Compound	Symmetry	System	Theory	Remark	Result	lab value
Ba₃LaO₄	C2/m	-	r²SCAN	-	ΔE_hull 25 meV per atom; cohesive energy (E_coh) 5.54 eV atom⁻¹; total DOS at the Fermi energy 0.23 per eV per atom; γ_bare 4.32 mJ/(mol K²); density ρ 6.40 g/cc	-
Mn₃IrN	Pm-3m	-	PBEsol+DMFT	not the ground state	electronic specific heat coefficient 35.205 mJ/(mol K²)	-
BaMg₂Ge	P4/nmm	-	r²SCAN	-	ΔE_hull 91 meV per atom; cohesive energy (E_coh) 2.73 eV atom⁻¹; total DOS at the Fermi energy 0.21 per eV per atom; γ_bare 2.00 mJ/(mol K²); density ρ 3.75 g/cc	-
NbMoCdC	P-3m1	-	PBEsol+DMFT	-	electronic specific heat coefficient 7.208 mJ/(mol K²)	-
BaSr2CaNi	P4/mmm	-	r²SCAN	-	ΔE_hull 93 meV per atom; cohesive energy (E_coh) 2.43 eV atom⁻¹; total DOS at the Fermi energy 0.68 per eV per atom; γ_bare 8.00 mJ/(mol K²); density ρ 3.21 g/cc	-
Na₂Ni(CO₃)(PO₄)	P1	-	r2SCAN+U	-	ΔE_hull 59 meV per atom; total DOS at the Fermi energy 0.15 per eV per atom; γ_bare 4.2 mJ/(mol K²); density ρ 3.02 g/cc	-
VCoAs	-	(110) surface slab, around 8 Å in thickness, indices relative to the ordered structure's axes, outermost Co exchanged for Fe	PBEsol+DMFT	-	electronic specific heat coefficient 13.488 mJ/(mol K²)	-
Sr₂La₂Mn₄O₁₁	I4/mmm	-	r2SCAN+U	-	ΔE_hull 46 meV per atom; total DOS at the Fermi energy 0.07 per eV per atom; γ_bare 3.0 mJ/(mol K²); density ρ 5.99 g/cc	-
La2AuIn	Fm-3m	-	r²SCAN	-	ΔE_hull 101 meV per atom; cohesive energy (E_coh) 4.10 eV atom⁻¹; total DOS at the Fermi energy 0.69 per eV per atom; γ_bare 6.56 mJ/(mol K²); density ρ 8.35 g/cc; ΔEf with SOC -0.682 eV atom⁻¹	-
Co₃PdNi₈	C2/m	-	PBEsol+DMFT	-	electronic specific heat coefficient 310.6 mJ/(mol K²)	-
ZnMoO4	P2/c	-	r²SCAN	-	isochoric heat capacity CV at T = 50 K 16.2 J/(mol K); isochoric heat capacity CV at T = 100 K 46.2 J/(mol K); isochoric heat capacity CV at T = 200 K 88.8 J/(mol K); isochoric heat capacity CV at T = 298 K 111.6 J/(mol K); isochoric heat capacity CV at T = 600 K 137.4 J/(mol K); isochoric heat capacity CV at T = 1000 K 144.6 J/(mol K)	-
Cs4RbCd3F12	Im-3m	-	r²SCAN	-	ΔE_hull 19 meV per atom; cohesive energy (E_coh) 3.49 eV atom⁻¹; total DOS at the Fermi energy 0.23 per eV per atom; γ_bare 11.0 mJ/(mol K²); density ρ 5.03 g/cc	-
Sr₃LaY₂Te₆	C2/m	-	r2SCAN+rVV10	-	ΔE_hull 44 meV per atom; cohesive energy (E_coh) 4.62 eV atom⁻¹; total DOS at the Fermi energy 0.45 per eV per atom; γ_bare 12.8 mJ/(mol K²); density ρ 5.61 g/cc; ΔEf with SOC -1.801 eV atom⁻¹	-
Nb₂₁S₈	I4/m	-	r²SCAN	-	ΔE_hull 7 meV per atom; cohesive energy (E_coh) 6.14 eV atom⁻¹; total DOS at the Fermi energy 0.57 per eV per atom; γ_bare 38.9 mJ/(mol K²); density ρ 7.67 g/cc	-
V₂Ga	Pnma	-	r²SCAN	-	ΔE_hull 31 meV per atom; cohesive energy (E_coh) 4.32 eV atom⁻¹; total DOS at the Fermi energy 0.54 per eV per atom; γ_bare 3.78 mJ/(mol K²); density ρ 6.78 g/cc	-
La3Fe7Ga2	R-3m	-	r²SCAN	-	ΔE_hull 236 meV per atom; cohesive energy (E_coh) 4.18 eV atom⁻¹; total DOS at the Fermi energy 0.61 per eV per atom; γ_bare 17.4 mJ/(mol K²); density ρ 7.50 g/cc	-
NaSr5Zn6O12	P21	-	r2SCAN, harmonic, at constant volume	-	r2SCAN harmonic phonon heat capacity at 298 K 511 J/(mol K)	-
Pa₃UO₈	R-3m	-	r²SCAN	-	cohesive energy (E_coh) 7.76 eV atom⁻¹; total DOS at the Fermi energy 0.46 per eV per atom; γ_bare 13.1 mJ/(mol K²); density ρ 10.74 g/cc; ΔEf with SOC -3.826 eV atom⁻¹	-
EuCu₅Al₇	Imm2	-	r²SCAN	-	ΔE_hull 0.0 meV per atom; cohesive energy (E_coh) 3.94 eV atom⁻¹; total DOS at the Fermi energy 0.29 per eV per atom; γ_bare 9.0 mJ/(mol K²); density ρ 5.67 g/cc	-
Hf₄MnFe₃	P4/mmm	at p = 4 GPa	PBEsol+DMFT	-	electronic specific heat coefficient 18.520 mJ/(mol K²)	-
W₂NiRh	Pmm2	-	r²SCAN	-	ΔE_hull 107 meV per atom; cohesive energy (E_coh) 6.53 eV atom⁻¹; total DOS at the Fermi energy 0.64 per eV per atom; γ_bare 6.04 mJ/(mol K²); density ρ 15.8 g/cc; ΔEf with SOC -0.004 eV atom⁻¹	-
Mg₅CuGa₄	P4/mmm	-	r²SCAN	-	ΔE_hull 75 meV per atom; cohesive energy (E_coh) 2.49 eV atom⁻¹; total DOS at the Fermi energy 0.33 per eV per atom; γ_bare 7.8 mJ/(mol K²); density ρ 4.31 g/cc	-
TiAuIn	P6₃/mmc	-	PBEsol+DMFT	-	electronic specific heat coefficient 12.237 mJ/(mol K²)	-
Sc₅Au₄Ga	P4/mmm	-	r²SCAN	-	ΔE_hull 9 meV per atom; cohesive energy (E_coh) 4.48 eV atom⁻¹; total DOS at the Fermi energy 0.58 per eV per atom; γ_bare 13.7 mJ/(mol K²); density ρ 9.33 g/cc; ΔEf with SOC -0.841 eV atom⁻¹	-
CoNiInBi	Pmn2₁	-	PBEsol+DMFT	-	electronic specific heat coefficient 8.660 mJ/(mol K²)	-
xenotime YPO4	I41/amd	-	r²SCAN	-	mean linear thermal expansivity at 300 K 4.476 ppm/K; α⊥c(300 K) 4.309 ppm/K; c-axis coefficient of thermal expansion (CTE) at 300 K 4.810 ppm/K; Gruneisen gamma at 300 K 0.857; heat capacity at constant pressure (300 K) 98.94 J/(mol K); S(298.15 K) 90.84 J/(mol K)	linear thermal expansion coefficient 6.2 10⁻⁶/K (zircon, 293 to 1273 K, dilatometer), linear thermal expansion coefficient 5.7 10⁻⁶/K (zircon, 298 to 1273 K, dilatometer), linear thermal expansion coefficient 5.9 10⁻⁶/K (zircon, along c, 293 to 793 K, high-temperature XRD), heat capacity 99.24 J/(mol K) (298.15 K, experimental value quoted from Gavrichev et al. 2010), standard entropy 93.84 J/(mol K) (298.15 K, experimental value quoted from Gavrichev et al. 2010)
Pd₅Zn₃	Pbam	-	r²SCAN	-	ΔE_hull 0.0 meV per atom; cohesive energy (E_coh) 3.63 eV atom⁻¹; total DOS at the Fermi energy 0.26 per eV per atom; γ_bare 4.88 mJ/(mol K²); density ρ 10.61 g/cc	-
Ag₁₄AuAs	Amm2	-	r²SCAN	-	ΔE_hull 39 meV per atom; cohesive energy (E_coh) 2.88 eV atom⁻¹; total DOS at the Fermi energy 0.29 per eV per atom; γ_bare 10.7 mJ/(mol K²); density ρ 10.61 g/cc; ΔEf with SOC 0.023 eV atom⁻¹	-
BaMn₃As₃(0001)	P6₃/m	8.2-Å-thick slab	PBEsol+DMFT	-	electronic specific heat coefficient 50.953 mJ/(mol K²)	-
YZrGa	I4/mmm	-	r²SCAN	-	ΔE_hull 17 meV per atom; cohesive energy (E_coh) 4.74 eV atom⁻¹; total DOS at the Fermi energy 0.81 per eV per atom; γ_bare 5.70 mJ/(mol K²); density ρ 5.82 g/cc	-
NbVPd₄	C2/m	-	r²SCAN	-	ΔE_hull 14 meV per atom; cohesive energy (E_coh) 4.95 eV atom⁻¹; total DOS at the Fermi energy 0.51 per eV per atom; γ_bare 7.14 mJ/(mol K²); density ρ 10.46 g/cc	-
La₂ScIn₃	P4/mmm	-	r²SCAN	-	ΔE_hull 29 meV per atom; cohesive energy (E_coh) 3.78 eV atom⁻¹; total DOS at the Fermi energy 0.60 per eV per atom; γ_bare 8.40 mJ/(mol K²); density ρ 6.62 g/cc	-